Simulation summary

At the MS-B86bl level, K2SrMgBi2 intermetallic (P-4m2, tetragonal) shows a formation energy per atom of -0.6 eV per atom. At the hybrid DFT (HSE06) level, the yttrium scandium germanide YSc3Ge8 (C222, orthorhombic) shows a formation energy per atom of -0.4 eV per atom. When CrOCl (Pmmn) is measured, the formation enthalpy is -566.47 kJ/mol (298 K). At the DFT (r2SCAN) level, CrOCl (Pmmn, orthorhombic) shows a formation energy per atom of -2.0 eV per atom. According to vdW-DF3-opt1, the yttrium scandium antimonide YSc2Sb3 (I4/mmm, tetragonal) has a formation energy per atom of -1.1 eV per atom. According to DFT (r2SCAN), La4Ag3O4S4 (I-42m, tetragonal) has a formation energy per atom of -2.3 eV per atom. According to DFT (r2SCAN), a disordered solid solution of Sr0.246Ca0.754O (Fm-3m, cubic) has a formation energy per atom of -3.1 eV per atom. According to DFT (r2SCAN), the manganese iron silicide MnFeSi5 (Imma, orthorhombic) has a formation energy per atom of -0.2 eV per atom. In the lab, Bi2O2Se (I4/mmm) shows a formation enthalpy of -437.7 kJ/mol (298 K, temperature dependence of measured decomposition pressure). According to r2SCAN+D3, Bi2O2Se (I4/mmm, tetragonal) has a formation energy per atom of -1.1 eV per atom. At the r2SCAN+rVV10 level, C2H6N10 (P-1, triclinic) shows a formation energy per atom of 0.1 eV per atom. At the DFT (r2SCAN) level, La2Ir3InGa4 (P-4m2) shows a formation energy per atom of -0.7 eV per atom. According to DFT (r2SCAN), the scandium cobalt arsenide ScCoAs (P-62m, hexagonal) has a formation energy per atom of -0.9 eV per atom. At the AM05 level, AuSn2In (I4/mmm) shows a formation energy per atom of 0.0 eV per atom. According to TM, La2TeS (R3m) (remark: doubtful: it includes the strain energy of another functional's geometry) has a formation energy per atom of -2.0 eV per atom. According to DFT (r2SCAN), RuCu intermetallic (Amm2, orthorhombic) has a formation energy per atom of 0.3 eV per atom. At the DFT (PBEsol) level, CaLiBi (P63/mmc) shows a formation energy per atom of -0.8 eV per atom. According to DFT (r2SCAN), La2AgGa2 (C2/m) has a formation energy per atom of -0.6 eV per atom. At the DFT (PBEsol) level, Sc4Zn3Al intermetallic (R-3m, rhombohedral) shows a formation energy per atom of -0.4 eV per atom. Experiment gives TiO2 (tetragonal (γ)) a formation enthalpy of -944 kJ/mol, or -3.26 eV/atom (298 K). According to DFT (r2SCAN), TiO2(H) has a formation energy per atom of -3.3 eV per atom. According to DFT (r2SCAN), Nb2Ir3Ru3 intermetallic (P-6m2, hexagonal) (1 + 1 superlattice) has a formation energy per atom of -0.4 eV per atom. At the r2SCAN+rVV10 level, Y2MnTe4 (Fd-3m) shows a formation energy per atom of -1.3 eV per atom. According to DFT (r2SCAN), Y2NbRh5Zn2 (P4/mbm) has a formation energy per atom of -0.7 eV per atom. At the DFT (PBEsol) level, U2CuAuSn2 (P-3m1) (2 + 2 superlattice) shows a formation energy per atom of -0.1 eV per atom. According to r2SCANh, Na2Sb4O7 (C2/c, monoclinic) has a formation energy per atom of -1.6 eV per atom. According to DFT (r2SCAN), YGeS (P4/nmm) has a formation energy per atom of -1.5 eV per atom.